Q: What does r2SCAN with HSE06 band edges give for the BeSr/a-ZrO2 interface (remark: a learned potential made the glass; doubtful)?
A: The hole barrier is 4.389 eV.

Task: estimate the r2SCAN result for the (111) surface of cubic dizirconium carbide (terminated by a half layer of C, with 4 Zr beneath).
Answer: tensile surface stress averaged over directions 1.3 N/m

Task: estimate the LDA result for BaCaNi2Ru2Ge4 (C222).
Answer: energy of formation -0.5 eV/atom

Experimentally, unstrained HfO2 (monoclinic, P21/c) has a smallest direct gap of 5.61 eV (powder, 300 K, diffuse reflectance).
Task: estimate the HSE06 result for monoclinic HfO2 (P21/c) (-3.6% uniaxial strain along [100], other dimensions held).
Answer: computed smallest direct gap 5.845 eV

Task: estimate the r2SCAN result for the (10-10) surface of Ca3ZnAl3Sn2 (No. 189) (t_film = 6.3 Å).
Answer: work function 3.5 eV

Q: What does r2SCAN+rVV10 give for Na2PuSn3Se6 (No. 12)?
A: The electron density of states mass is 3.9 m_e, the effective density of conduction states at 300 K is 1.9e+20 per cm³, the distance to the next conduction band of its spin is 0.18 eV, the hole mass is 0.87 m_e, the hole density of states mass is 1.7 m_e and the effective density of valence states at 300 K is 5.7e+19 per cm³.

Task: estimate the r2SCAN result for YMg6Ni6 (No. 71).
Answer: interband ε2 (3 eV) 14 and interband ε2 (5 eV) 4.1

Task: estimate the r2SCAN+rVV10 result for C10H11N3O2 (P-1).
Answer: volume 9 Å³/atom